DFT results

* cubic Ba2CrH6 in Fm-3m: r²SCAN shortest Cr–H bond length 1.77 angstrom, shortest Ba–H bond length 2.86 angstrom
* CuMg(SeO3)2 in C2/m: r2SCAN + SOC μ_orb of Cu (spins ∥ [−0.01 1 −0.03]) 0.023 μ_B, μ_orb of Cu (spins ∥ [0.18 0.04 1]) 0.024 μ_B
* Pt4B in R-3m: r²SCAN density of states at the Fermi energy including spin-orbit interaction 0.59 per eV per atom, atomisation energy per atom including spin-orbit effects 5.50 eV atom⁻¹
* Ra3MnNb2O9 in P-3m1: HSE maximum absolute local magnetic moment on Mn (atomic-sphere integration) 4.30 μ_B
* tetragonal V2ZnCu in P4mm: HSE calculated band gap 0.00 eV
* Y3Ir2Ga in P4/mmm: r²SCAN density of states at the Fermi energy 0.42 per eV per atom
* tetragonal K2BaTa2O7 in I4/mmm: MACE-MPA-0 (machine-learned potential) (remark: without LO-TO splitting) highest-frequency Γ mode without LO–TO splitting 800 cm⁻¹
* hexagonal GdCuGe in P63/mmc, (10-10) facet, CuGe termination above CuGe: r²SCAN work function φ 4.55 eV
* tetragonal MnWO4 (manganese tungstate) in I-4m2: r2SCAN+U volume per atom 13.4 Å^3/atom; vs lab value: MnWO4 (P2/c): volume = 11.58 Å³/atom (diffraction)
* ε-Ag3Sn in Pmmn, -2% biaxial strain in the (100) plane: r²SCAN longest Sn bond length in the first coordination shell 3.019 angstrom, (100) out-of-plane strain 2.430 %
* cubic Nb3Al2C (100)/hafnium oxide (010) (Pbca) junction: r2SCAN+rVV10 shortest film–substrate distance 1.83 angstrom, interfacial dipole shift -0.0920 eV
* hexagonal Zr5Bi3 in P63/mcm: r²SCAN E_form -0.40 eV atom⁻¹